DFT results

r2SCAN+rVV10 gives Sc7Pt2Te2 [Imm2] (remark: the magnetic order is undecided) a largest atomic moment of 0.12 μB, a magnetisation of 0.03 T and a size of the spin polarisation at Fermi level of 7 %.

r2SCAN meta-GGA gives Mn3SnC [Pm-3m] a largest atomic moment of 3.04 μB, a magnetisation of 0.00 T, a size of the spin polarisation at Fermi level of 0.00 % and a lead of parallel spins over the best other order of -86 meV per magnetic atom. As measured, Mn3SnC (Pm-3m) has an ordered moment of 2.4 μB (cubic antiperovskite, powder, for Mn, neutron diffraction) and a saturation moment per atom of 0.42 μB (perovskite, ferromagnetic, per Mn atom).

HSE06 hybrid DFT gives Sr2InOsO6 [P21/c] a largest atomic moment of 1.44 μB, a magnetisation of 0.00 T and a lead of parallel spins over the best other order of -9 meV per magnetic atom. In experiments on Sr2InOsO6 (P21/c), the ordered moment is 1.77 μB (for Os, by neutron diffraction).

r2SCAN+U gives Ni2Mn3O8 [R-3m] a largest atomic moment of 2.62 μB, a magnetisation of 0.00 T and a lead of parallel spins over the best other order of -35 meV per magnetic atom.

r2SCAN meta-GGA gives Mn4NH3 [Pm-3m] a largest atomic moment of 3.13 μB, a magnetisation of 0.00 T, a size of the spin polarisation at Fermi level of 0.00 % and a lead of parallel spins over the best other order of -12 meV per magnetic atom.

r2SCAN meta-GGA gives Mn4Co2Bi [Cmcm] a largest atomic moment of 3.55 μB, a magnetisation of 0.00 T, a size of the spin polarisation at Fermi level of 0.00 % and a lead of parallel spins over the best other order of -85 meV per magnetic atom.

HSE06+D3 gives δ-LiV2O5 a largest atomic moment of 0.66 μB and a magnetisation of 0.12 T.

r2SCAN+U predicts that inverse spinel NiAl2O4 [Imma] has a largest atomic moment of 1.67 μB, a magnetisation of 0.00 T and a lead of parallel spins over the best other order of -7 meV per magnetic atom.

r2SCAN+U+rVV10 gives Fe12SiO(OH)26 [Cm] a largest atomic moment of 3.51 μB and a magnetisation of 0.51 T.

r2SCAN+U gives CaFe3O(PO4)3 [P21/m] (remark: the magnetic order is undecided) a largest atomic moment of 4.02 μB, a magnetisation of 0.24 T and a lead of parallel spins over the best other order of -72 meV per magnetic atom.

r2SCAN+U predicts that SrNi7Ge12O32 [Cm] (remark: the magnetic order is undecided) has a largest atomic moment of 1.70 μB, a magnetisation of 0.04 T and a lead of parallel spins over the best other order of -1 meV per magnetic atom.

r2SCAN meta-GGA gives Cu3Mo2O9 [Pnma] a largest atomic moment of 0.68 μB, a magnetisation of 0.00 T and a lead of parallel spins over the best other order of -17 meV per magnetic atom. When it is measured, the ordered moment is 0.74 μB (for Cu, the largest of the copper sites' moments, at 1.6 K, by neutron diffraction, on a powder).

r2SCAN+U predicts that SrFe8In4V2O24 [P-3m1] has a largest atomic moment of 3.86 μB, a magnetisation of 0.00 T and a lead of parallel spins over the best other order of -186 meV per magnetic atom.

r2SCAN+U predicts that La2Ni2O5 [C2/c] has a largest atomic moment of 1.62 μB, a magnetisation of 0.00 T and a lead of parallel spins over the best other order of -25 meV per magnetic atom.

r2SCAN+U predicts that SrY2NiO5 [P212121] has a largest atomic moment of 1.63 μB, a magnetisation of 0.00 T and a lead of parallel spins over the best other order of -13 meV per magnetic atom.

r2SCAN meta-GGA gives YMo2Mn [I4/mmm] (remark: the magnetic order is undecided) a largest atomic moment of 3.72 μB, a magnetisation of 0.49 T, a size of the spin polarisation at Fermi level of 28 % and a lead of parallel spins over the best other order of 4 meV per magnetic atom.

r2SCAN meta-GGA gives C14 FeBe2 [P63/mmc] a largest atomic moment of 2.39 μB, a magnetisation of 0.96 T, a size of the spin polarisation at Fermi level of 2 % and a lead of parallel spins over the best other order of 122 meV per magnetic atom. Experimentally, FeBe2 (P63/mmc) has a saturation moment per atom of 0.65 μB (magnetization).

HSE06+D3 predicts that MoOBr2 [C2/c] has a largest atomic moment of 1.29 μB and a magnetisation of 0.00 T.

r2SCAN meta-GGA gives t-LiMnO2 a largest atomic moment of 3.20 μB, a magnetisation of 0.00 T and a lead of parallel spins over the best other order of -84 meV per magnetic atom. As measured, LiMnO2 (Pmmn) has an ordered moment of 3.69 μB (for Mn, at 11 K, by neutron diffraction, on a powder).

r2SCAN meta-GGA gives ThFe2GaC [Cmcm] a largest atomic moment of 2.36 μB, a magnetisation of 0.00 T, a size of the spin polarisation at Fermi level of 0.00 % and a lead of parallel spins over the best other order of -109 meV per magnetic atom.

r2SCAN meta-GGA predicts that MgCr2V2S8 [Imm2] has a largest atomic moment of 2.65 μB, a magnetisation of 0.00 T and a lead of parallel spins over the best other order of -7 meV per magnetic atom.

r2SCAN meta-GGA gives Fe2Ni3 [C2/m] a largest atomic moment of 3.03 μB, a magnetisation of 1.67 T, a size of the spin polarisation at Fermi level of 59 % and a lead of parallel spins over the best other order of 88 meV per magnetic atom. In experiments on Fe0.4Ni0.6 (alloy, Fm-3m), the saturation moment per atom is 1.45 μB.

r2SCAN+rVV10 predicts that Cs2TlNiICl5 [I4/mmm] has a largest atomic moment of 1.46 μB, a magnetisation of 0.00 T and a lead of parallel spins over the best other order of -116.1 meV per magnetic atom.

r2SCAN+U gives CdMnSnO4 [P4122] a largest atomic moment of 4.22 μB, a magnetisation of 0.00 T and a lead of parallel spins over the best other order of -10 meV per magnetic atom.